Calculated properties

1. PuNi3-type ThFe3 (R-3m): r²SCAN calculated band gap 0.00 eV
2. rhombohedral Hf<sub>3</sub>S<sub>5</sub> (R-3m, rhombohedral): r2SCAN+rVV10 ρ 7.04 g/cm3, decomposition energy (negative if stable) 1 meV per atom, cohesive energy 6.23 eV atom⁻¹, DOS at the Fermi level 0.31 per eV per atom
3. rhombohedral ZnLi<sub>4</sub>N<sub>2</sub> (R-3m, rhombohedral): SevenNet-0 (machine-learned potential) C<sub>44</sub> 32.26 GPa, Hill-averaged Poisson ratio 0.258, longitudinal wave speed c<sub>L</sub> in a polycrystal 6.639 km s⁻¹, aggregate shear-wave velocity V<sub>S</sub> 3.791 km s⁻¹, elastic Debye temperature θ<sub>D</sub> 572.1 K
4. BaGaAsO (P63mc): r²SCAN static k value 13.6
5. L12 CrPt3 (Pm-3m), -1.5% biaxial strain in the (110) plane: BEEF-vdW electronic DOS in a window of about ±0.2 eV centered on the Fermi energy 1.156 states/eV per atom, mean magnitude of the group velocity on the Fermi surface 3.261 10⁵ m/s, spin polarisation near the Fermi level 55.07 %, maximum atom-resolved spin moment 2.709 μ_B [expt.: unstrained CrPt3 (Pm-3m): ordered moment = 2.88 μB (for Cr, polarized neutron diffraction)]
6. orthorhombic Ti<sub>2</sub>HfO (Cmmm, orthorhombic): LAK formation enthalpy -1.53 eV atom⁻¹
7. cubic FeNb<sub>3</sub> (Fm-3m, cubic): MACE-MPA-0 (machine-learned potential) lowest zone-center optical phonon frequency (negative if imaginary) 189.7 cm^-1
8. monoclinic C<sub>6</sub>H<sub>14</sub>Mn<sub>2</sub>N<sub>2</sub>O<sub>10</sub>P<sub>2</sub> (P2<sub>1</sub>/c, monoclinic): r2SCAN+rVV10 mean Mn spin moment together with the spin it induces in its surroundings 5 μ_B
9. CsRb$_{2}$KAu$_{2}$Bi$_{2}$ (No. 6): r²SCAN (remark: doubtful) ε<sub>∞</sub> (isotropic average) 7.412, direction-averaged n(0) 2.723
10. tetragonal Ni<sub>4</sub>Co<sub>2</sub>Zr (I4/mmm, tetragonal): r2SCAN+SOC m<sub>orb</sub>(Co) for M ∥ c 0.075 μ_B, m<sub>orb</sub>(Ni) for M ∥ c 0.028 μ_B, cobalt orbital moment m<sub>orb</sub> for S ∥ a 0.067 μ_B, nickel orbital moment m<sub>orb</sub> for S ∥ a 0.027 μ_B
11. Ag(001) in contact with Al-terminated Ti<sub>3</sub>AlC<sub>2</sub>(0001) (312 MAX structure): r2SCAN+rVV10 work of separation W<sub>sep</sub> 2.25 J/m2, work of adhesion (limited to the metal's work of cohesion) 2.25 J/m2, Young contact angle θ<sub>Y</sub> 43 deg, interface spacing 2.01 Å
12. monoclinic NiMgF<sub>5</sub> (P2<sub>1</sub>/c, monoclinic): HSE06 max abs(m) in Ni atomic spheres 0.86 μ_B
13. hexagonal ReB2 (P63/mmc): rev-vdW-DF2 magnetic moment per atom 0.00 Bohr magnetons per atom
14. monoclinic Al<sub>2</sub>NiSe<sub>4</sub> (C2/m, monoclinic), on the lattice of NiCo2Se4: PBEsol+DMFT largest screened d-shell local moment in the paramagnetic phase 0.368 μ_B, maximum instantaneous local moment of a d shell 1.070 μ_B, m*/m<sub>band</sub> 1.571
15. In<sub>0.5</sub>Al<sub>0.5</sub>As<sub>0.875</sub>P<sub>0.125</sub>–In<sub>0.6875</sub>Ga<sub>0.3125</sub>As<sub>0.8125</sub>P<sub>0.1875</sub> heterointerface grown on InP(001): HSE06+SOC barrier height for electrons going from the first layer to the second layer -0.584 eV, barrier height for holes going from the first layer to the second layer -0.261 eV, calculated E<sub>g</sub>(first layer) 1.506 eV, calculated E<sub>g</sub>(second layer) 0.660 eV
16. tetragonal SnMnCu<sub>2</sub>Te<sub>4</sub> (I-42m, tetragonal): r2SCAN+rVV10 maximum on-site magnetic moment 4.31 μ_B, J<sub>s</sub> 0.00 T, energy gain of the FM state over the most stable alternative spin configuration -16 meV per magnetic atom
17. NaLi3Zn4F12 (Im-3): r2SCAN+SOC VB spin splitting 0.00 meV, valence-band spin-splitting coefficient α 0.00 eV Å, conduction-band spin splitting 0.00 meV, k-linear conduction-band spin-splitting coefficient 0.00 eV Å
18. orthorhombic uranium boron carbide (Cmcm, orthorhombic), +1.6% biaxial strain in the (001) plane: PBEsol (remark: without LO-TO splitting) highest phonon wavenumber at q = 0 (without LO–TO splitting) 931 cm^-1
19. LiInMo2O8 (C2/c): r²SCAN rms displacement of Li along the a axis at 298 K 0.130 Å, root mean square displacement (RMSD) of Li along the crystallographic b axis at 298 K 0.153 Å, √⟨u_c²⟩ of Li at 298 K 0.122 Å, rms displacement of In along the a axis at 298 K 0.067 Å, root mean square displacement (RMSD) of In along the crystallographic b axis at 298 K 0.073 Å, √⟨u_c²⟩ of In at 298 K 0.072 Å
20. Ni9Cu2Zn (P4/mmm): r²SCAN DOS at E<sub>F</sub> 0.78 per eV per atom
21. tetragonal Bi<sub>4</sub>GaSr<sub>2</sub> (I4/mmm, tetragonal): r2SCAN+rVV10 Ga 4s orbital occupancy per atom 1.8, centroid of the occupied Ga 4s PDOS (E<sub>F</sub> = 0) -5.41 eV, Ga 4p orbital occupancy per atom 1.8, Bi 6s orbital occupancy per atom 1.8, centroid of the occupied Bi 6s PDOS (E<sub>F</sub> = 0) -10.73 eV, Bi 6p orbital occupancy per atom 3.6
22. orthorhombic PtZn<sub>2</sub>O<sub>4</sub> (Imma, orthorhombic): r²SCAN magnetic moment per atom 0.00 Bohr magnetons per atom
23. Ga5P3Se2S (Pmm2): r²SCAN (remark: signs depend on the cell's orientation) Pockels coefficient r<sub>51</sub> 2.32 pm/V, Pockels coefficient r<sub>13</sub> 2.10 pm/V, Pockels coefficient r<sub>23</sub> -1.90 pm/V, Pockels coefficient r<sub>42</sub> -1.87 pm/V, Pockels coefficient r<sub>33</sub> 0.50 pm/V
24. amorphous Si<sub>22.3</sub>Sc<sub>9</sub>Y<sub>7.8</sub>O<sub>43.3</sub>N<sub>17.7</sub>: r²SCAN (remark: a learned potential made the glass) energy of formation per atom -2.689 eV atom⁻¹